Simulation summary

| Crystal | Symmetry | Case | Functional | Remark | Result | measured |
|---|---|---|---|---|---|---|
| skutterudite cobalt triantimonide | - | - | PBEsol, harmonic, on the crystal relaxed again in that | without LO-TO splitting | ω_max(Γ) 276 cm-1 | highest zone-centre phonon = 275 cm⁻¹ (infrared reflectivity) |
| gallium nitride (GaN) | - | sulfur dopant on a nitrogen site | HSE06 | - | total spin moment for q = +1 0 μ_B | - |
| Al0.45Si0.28Sr0.27O1.51 glass | - | - | r2SCAN+rVV10 | a learned potential made the glass; this method failed its lab check; its conductivities tend to be low | vibrational thermal conductivity at 600 K in the Allen–Feldman model 0.950 W/(m·K) | - |
| CoPt2Zn | P4/mmm, tetragonal | - | r2SCAN | - | E_coh (SOC) 4.45 eV per atom | - |